Computed values

DFT (r2SCAN) gives VCrAlS4 (space group Imma) a D_calc of 3.41 g/cm3 and an atomisation energy per atom of 4.58 eV/atom.

r2SCANh predicts that Sr4Se3S (space group Pm-3m) has a computed bandgap energy of 3.19 eV.

optB88-vdW predicts that Mg6SbAs3 (space group Cm) (remark: doubtful) has an average electron effective mass of 0.23 mₑ.

DFT (r2SCAN) gives ScCsO2 (space group R3m) a volume per atom of 16.2 Å^3/atom.

PET-OMAD-S (machine-learned potential) predicts that AlInSb2 (space group P-4m2) ((001)-plane biaxial strain: -2.25%, cell clamped out of plane) has an energy relative to the unstrained structure of 10.29 meV atom⁻¹ and a mean in-plane normal stress in the tension-positive convention of -2.483 GPa.

r2SCAN+rVV10 predicts that tetragonal TiH2 (at p = 12 GPa) has a volume per atom of 6.6 Å^3/atom. In the lab, TiH2 (I4/mmm) at ambient pressure shows a volume of 7.25 Å³/atom (diffraction).

r2SCAN+D4 with independent particles and r2SCAN+D4's gap, where absorption reaches 1 per μm predicts that ZnAs2 (space group Pna21) (remark: by direct transitions alone, 0.34 eV above the indirect gap) has a threshold energy hν for an absorption coefficient of 1 per micron of 1.61 eV.

DFT (r2SCAN) gives AlY2Si2 (space group Immm) a spectral bandwidth of optical hyperbolicity of 0.00 eV, a CIELAB chroma of 2, a CIE 1976 lightness (L*) of 76, an a* value of -1, a CIE 1976 colour parameter b* of 2 and a lowest of the three principal plasma energies of 3.11 eV.

r2SCAN+rVV10, from the Fermi surface predicts that RhLaNaH6 (space group P42/mmc) has a mean intraband plasma frequency of 1.96 eV.

DFT (PBE) predicts that Rh2LuB2 (space group Fddd) has a formation energy from the elements of -0.63 eV/atom.

PET-OMat-S (machine-learned potential) gives GaAlN2 (space group P4/mmm) (+2.4% biaxial strain in the (001) plane, other dimensions held) an energy relative to the unstrained structure of 15.17 meV atom⁻¹ and a mean in-plane normal stress in the tension-positive convention of 10.55 GPa.

DFT (r2SCAN) predicts that NiScSi (space group P4/nmm) has a D_calc of 4.77 g/cm3, an energy relative to competing phases of 85 meV atom⁻¹, an atomisation energy per atom of 5.27 eV/atom and an electronic DOS g(E_F) of 0.51 per eV per atom.

DFT (r2SCAN) predicts that LaB3N4 (space group P-62c) (remark: without LO-TO splitting) has an ω_max(Γ) of 1203 cm^-1.

DFT (LDA) predicts that Mo3Ta (space group Cmmm) has a volume per atom of 15.5 Å^3/atom.

VASP (PBE, half hole) gives the HS–Si(O)–NH–Si–CN dimer under +0.5% strain a ΔE_B(N 1s) of -0.83 eV and a Si 2p chemical shift for the right-hand atom of 1.24 eV.

DFT (r2SCAN) gives SrAgO2 (space group C2/m) a D_calc of 6.13 g/cm3, an energy relative to competing phases of 14 meV atom⁻¹ and an atomisation energy per atom of 4.24 eV/atom.